First-principles data

TlRbLi2TeSe (Pm) by DFT (PBEsol) => volume 27.3 Å³ per atom
Ca2Pd3PtAs4 (P-4m2) by r2SCAN meta-GGA => volume 19.1 Å³ per atom
In2SiS3 (P-1) by r2SCAN+rVV10 => volume 25.1 Å³ per atom
Mg3W2O10 (P42/mnm) by r2SCAN+U => volume 11.2 Å³ per atom
BiSc4Te2Se (P2/m) by r2SCAN meta-GGA => volume 24.6 Å³ per atom
TaMoNi6 (Pmm2) by r2SCAN meta-GGA => volume 11.8 Å³ per atom
InGa2CrS6 (C2/c) by r2SCAN meta-GGA => volume 20.3 Å³ per atom
C6H6Br2O3 (C2/c) by r2SCAN+rVV10 => volume 12.0 Å³ per atom [measured: volume = 12.82 Å³/atom (293 K, diffraction)]
BaPtCd3 (I4mm) by r2SCAN+D3(BJ) => volume 25.4 Å³ per atom
Tl2Mo2O7 (P-1) by r2SCAN meta-GGA => volume 17.0 Å³ per atom
Sc3Ti4Ge2N10 (R-3m) by r2SCAN meta-GGA => volume 10.7 Å³ per atom
Ba3SrNb2O9 (P-3m1), uniaxial strain ε = +1% along [11-20] by MACE-MPA-0 (machine-learned potential) => volume 16.5 Å³ per atom [measured: unstrained Ba3SrNb2O9 (P63/mmc): volume = 16.33 Å³/atom (diffraction)]